Computed values

compound & symmetry & system & method & remark & result & expt. \\
\hline
lutetium oxide (Lu$_2$O$_3$) & #206 & - & DFT (LDA) & - & elastic constant C$_{33}$ 258 GPa; elastic constant C$_{44}$ 85.0 GPa; elastic constant C$_{66}$ 85.0 GPa & - \\
scheelite-type PbWO4 & I41/a & - & BLYP & - & static dielectric constant κ 40.2 & static permittivity = 21.4 (ceramic, microwave frequency) \\
Na$_7$O$_2$I$_3$ & #65 & - & r2SCAN+rVV10 & - & V/N 23.2 Å³ per atom & - \\
MnPd$_3$Ga & #15 & - & DFT-r2SCAN & - & largest spin magnetic moment in an atom-centered sphere 4.07 μ_B & - \\
barium orthogermanate (Ba$_2$GeO$_4$) & #14 & - & DFT-r2SCAN & - & Ba RMS displacement per axis at 298 K 0.098 Å; Ge RMS displacement per axis at 298 K 0.077 Å; O RMS displacement per axis at 298 K 0.123 Å & - \\
Ir$_5$In$_6$ & #71 & - & DFT-r2SCAN & - & average atomic basin volume of iridium from Bader analysis 20.8 Å3; average atomic basin volume of indium from Bader analysis 15.4 Å3 & - \\
MnAl2Se2S2 & C2 & at 600 K & DFT-r2SCAN & - & median mean free path of heat-carrying phonons 53 nm; median phonon group velocity (heat-carrying modes) 2.5 km/s; median phonon scattering time for heat-carrying modes 18 ps & - \\
Sr$_2$Ag$_3$In$_6$ & #189 & - & DFT-r2SCAN & - & G-modulus 20.0 GPa; modulus of elasticity 53.0 GPa; negative ratio of transverse to axial strain 0.32; D$_{calc}$ 6.80 g cm⁻³; bulk modulus (K) 49.8 GPa; universal anisotropy 0.02 & - \\
TlIn$_2$I$_3$ & #11 & - & r2SCAN+rVV10 & - & EFG tensor eigenvalue V$_{zz}$ for Tl 1.79 ×10²¹ V/m²; Tl-site field-gradient asymmetry parameter 0.23 & - \\
NdRuSi$_3$ & #107 & - & DFT-r2SCAN & - & EFG tensor eigenvalue V$_{zz}$ for Ru -2.36 ×10²¹ V/m²; Ru-site field-gradient asymmetry parameter 0.00; unsigned quadrupole coupling constant (QCC) of Ru 26.3 MHz; maximum ruthenium nuclear quadrupole resonance (NQR) frequency 7.88 MHz & - \\
HfZr$_3$Se$_8$ & #166 & - & r2SCAN+rVV10 & - & conduction-band effective mass 0.51 mₑ & - \\
Y8C3NSe4 & R-3m & - & DFT-r2SCAN & - & elastic modulus c$_{11}$ 201 GPa; elastic modulus c$_{12}$ 60.0 GPa; elastic modulus c$_{13}$ 58.4 GPa; elastic modulus c$_{33}$ 203 GPa; elastic modulus c$_{44}$ 81.1 GPa; elastic modulus c$_{14}$ -12.8 GPa & - \\
lanthanum aluminate (LaAlO$_3$) & #74 & - & DFT-r2SCAN & - & dν/dP of the highest-wavenumber mode 5.9 cm-1/GPa; Grüneisen parameter of the highest-frequency mode 1.54; minimum Grüneisen coefficient of vibrational modes with wavenumbers of at least 50 cm-1 -2.1; bulk modulus B 201 GPa & LaAlO3 (rhombohedral perovskite, R-3c): bulk modulus = 177 GPa (XRD) \\
Y6Mg23Rh & Fm-3m & - & DFT-r2SCAN & - & ε″ (interband, 0.5 eV) 114; ε″ (interband, 0.75 eV) 77; ε″ (interband, 1 eV) 53; ε″ (interband, 1.25 eV) 46; ε″ (interband, 1.5 eV) 25; ε″ (interband, 2 eV) 19 & - \\
wurtzite zinc oxide & #186 & P substitutional on Zn (P$_\text{Zn}$), growth conditions most conducive to defect formation & r2SCAN with HSE06 band edges & further charges may be stable & energy of defect formation with the Fermi level at the gap centre -1.38 eV & - \\
CdAlSbTe & #160 & temperature: 300 K & r2SCAN+rVV10 & - & lattice thermal conductivity 8.2 W/(m·K); isotope-pure lattice thermal conductivity (LTC) 8.4 W/(m·K); κ$_{ph}$ with boundary scattering for 100 nm grains 4.4 W/(m·K); thermal diffusivity α (lattice only) 6.6 mm²/s; ρc_v 1.24 MJ/(m³ K); anharmonic linewidth/frequency (heat-capacity-weighted, %) 1.0 & - \\